First-principles data

1. rock-salt CaS, under 1 GPa pressure: PBEsol calculated band gap 2.12 eV; vs experiment: CaS (NaCl type, Fm-3m) at ambient pressure: band gap 4.43 eV (single crystal, 2 K, indirect, X conduction band to Gamma valence band)
2. PtNiTa (Pmma): r2SCAN calculated band gap 0.00 eV
3. AlTcSc2 (Fm-3m): r2SCAN calculated band gap 0.00 eV
4. OsS2 (Pnnm): PBE0 calculated band gap 1.56 eV; vs experiment: OsS2 (Pa-3): optical gap 2.0 eV (298 K)
5. antifluorite K2ReBr6 (Fm-3m): HSE06@PBE (remark: not the ground state) calculated band gap 2.45 eV
6. diamond cubic Sn: r2SCAN calculated band gap 0.00 eV; vs experiment: band gap 0.0 eV (α, 300 K)
7. AlLiS2 (P41212): HSE06 calculated band gap 4.85 eV
8. greenockite (CdS), under 1 GPa pressure: HSE06 calculated band gap 2.04 eV; vs experiment: CdS (P63mc) at ambient pressure: band gap 2.4 eV (bulk)
9. Cd3P2 (Pn-3m): HSE06 calculated band gap 0.00 eV; vs experiment: Cd3P2 (P42/nmc): band gap 0.55 eV (bulk)
10. antifluorite Mg2Si, (001) plane strained biaxially by -1.5%: rSCAN calculated band gap 0.33 eV; vs experiment: unstrained Mg2Si (cubic, Fm-3m): band gap 0.77 eV
11. CuLi2N (P6/mmm): HSE06 calculated band gap 0.54 eV
12. YNbN2 (P63/mmc): r2SCAN calculated band gap 0.07 eV
13. YHSe (P-6m2): HSE06 calculated band gap 2.28 eV
14. LiSiON (Pnma): HSE06 calculated band gap 6.74 eV
15. BiMg4Ba2As3 (Cm): PBEsol calculated band gap 0.64 eV
16. cubic BAs: HSE06 calculated band gap 1.91 eV; vs experiment: band gap 1.82 eV (cubic (zinc blende), single crystal, 300 K, UV-visible absorption)
17. SrGaAlO4 (P21): r2SCAN calculated band gap 4.29 eV
18. tetragonal MgF2: PBE calculated band gap 6.79 eV; vs experiment: band gap 12.4 eV (reflectance)
19. ZrHfO4 (P-4m2): GW (G0W0 from PBE) calculated band gap 5.85 eV
20. 3C-GaP: PBE0@PBE calculated band gap 2.86 eV; vs experiment: band gap 2.26 eV (approximate)
21. ThCs2I6 (P-3m1): r2SCAN+rVV10 calculated band gap 3.41 eV
22. Sn4CdZnO6 (Cm): HSE06@PBE calculated band gap 1.67 eV
23. B2NAs (P-4m2), (001) plane strained biaxially by +1%: HSE06 calculated band gap 0.81 eV
24. Cd2Si2SbAs3 (C2): HSE06 calculated band gap 1.09 eV